DFT results

1. CN6O [Pnma], at 3 GPa: r2SCAN+D3(BJ) lattice parameter a 5.169 Å, unit-cell edge length b 5.211 Å, lattice parameter c 13.24 Å, theoretical density 2.087 g cm⁻³, average nearest-neighbor distance ⟨dNN⟩ 1.178 Å, shortest O–neighbor distance in the first coordination shell 1.216 Å [measured: CN6O (Pnma): a = 5.431, b = 5.797, c = 13.8 Å (150 K, diffraction, on the paper's own axes)]
2. V4AlC2P [P-6m2], N atom occupying a C lattice site, on 1 of 8 sublattice sites: DFT-PBEsol electronic density of states near the Fermi level (within about 0.4 eV) 0.536 states/eV per atom
3. CaSO4 [P6422]: DFT-r2SCAN E_hull 13 meV atom⁻¹, cohesive energy (E_coh) 5.11 eV atom⁻¹, theoretical density 2.55 g cm⁻³ [measured: density = 2.61 g/cm³ (γ); CaSO4 (Cmcm): cohesive energy = 2887.8 kJ/mol (298 K, enthalpy of atomisation at 298.15 K)]
4. C4H12N2O10P2V2 [P21/c], (001) face, terminated by half a plane of H over 2 H and VO, from the bulk band edges: DFT-HSE06 E_vac − E_VBM 6.1 eV